Calculated properties

PbBAsO5 (P31) / HSE06 / calculated energy gap: 5.3 eV
Ba3InAs3 (Cmce) / HSE06 / calculated energy gap: 1.1 eV
Mg3ZnTe4 (Cm) / PBEsol / calculated energy gap: 1.6 eV
Cs3Sb2Br9 (P-3m1) / HSE06 / calculated energy gap: 2.4 eV; vs observed: optical gap 2.31 eV (layered vacancy-ordered perovskite, powder, UV-vis reflectance)
Mn3OF5 (C2/m) / r²SCAN+U / calculated energy gap: 0.0 eV
SrTe2O5 (P21/c) / HSE06 / calculated energy gap: 4.9 eV
L12-ordered CrPt3, (001) biaxial strain, ε∥ = +1.5%, ε⊥ = 0 / BEEF-vdW / calculated energy gap: 0.0 eV
BaSrHfS4 (Cmmm) / HSE06 / calculated energy gap: 1.5 eV